DFT results

Within LDA, the (110) aluminum tantalate surface [C2/m, monoclinic] (10.9 Å thin film) (remark: doubtful: it includes the strain energy of another functional's geometry) is found to have a surface energy of 1.27 J/m².

Within r2SCAN+U, Ca5Co3O8 [F222, orthorhombic] is found to have a density of 4.32 g/cm³ and an energy above competing phases of 57 meV/atom.

Within r2SCAN, B1 lead selenide is found to have a volume of 29.4 Å³ per atom. Measurements on PbSe (Fm-3m) find a volume of 28.71 Å³/atom (diffraction).

Within r2SCAN, Sc2ZrO5 [P-1] is found to have an electronic permittivity of 4.53, a lowest optical vibration at Γ of 119 cm⁻¹, a highest vibration at Γ, with the longitudinal shift of 752 cm⁻¹ and a mean frequency of the polar vibrations of 244 cm⁻¹.

Within rev-vdW-DF2, LuOBr [P4/nmm] is found to have a density of 7.60 g/cm³ and an energy above competing phases of 21 meV/atom.

Within r2SCAN+rVV10, Li3Ag9Au4Te8 [R3, rhombohedral] is found to have a net moment of 0.00 μB per atom.

A nanosheet of ZrPtSe4 [P2/m, monoclinic] (2L) was studied in PBE+D3(BJ) (remark: doubtful: the cells may differ in a second way, such as a distortion that only some of them made, so their differences needn't come from the stated change), where its cleavage energy equals 0.18 J/m².

Within r2SCAN, NdMg5Pt3 [Amm2, orthorhombic] is found to have an energy of formation of -0.79 eV per atom.

Within LDA, Al2PAs [P3m1, trigonal] (+2.4% biaxial strain parallel to (0001)) is found to have an energy relative to the unstrained cell of 13.20 meV/atom and a mean in-plane stress, positive in tension of 4.052 GPa.

Within r2SCAN+rVV10, Cs2CaSiTe4 [Fddd, orthorhombic] is found to have an energy of formation of -1.05 eV per atom.

Within PBE, MgZnO2 [P-6m2, hexagonal] (-2% biaxial strain parallel to (0001)) is found to have a calculated band gap of 1.50 eV. Experiment gives Mg0.5Zn0.5O (alloy) a band gap of 4.5 eV (film, metastable solid solution).

Within optB88-vdW, TaNbMo [P3m1, trigonal] is found to have a density of states within about 0.2 eV of the Fermi level of 0.925 states/eV per atom.

beta-indium monoselenide (initial structure: P63/mmc) was studied in optB88-vdW, where its calculated band gap equals 0.25 eV. In experiments on InSe (P63/mmc), the band gap is 1.34 eV (as the energy of the lowest free exciton, at 17 K, by optical absorption, on a single crystal).

Within PBEsol, La3Si4 [Immm, orthorhombic] is found to have a logarithmic mean energy of the phonons that couple of 16.8 meV, a London penetration depth without defects of 79 nm, a coherence length without defects of 83 nm, a spread of the superconducting gap over the Fermi surface of 47 % and a product of λ and the phonons' mean square energy of 294 meV².

brucite (MgH2O2) ([11-20], [1-100] shear strain component = +1.2%) was studied in r2SCAN+D3(BJ), where its calculated band gap equals 5.35 eV.

Within r2SCAN, Ca2WO2N2 [Imma, orthorhombic] is found to have a volume of 14.1 Å³ per atom.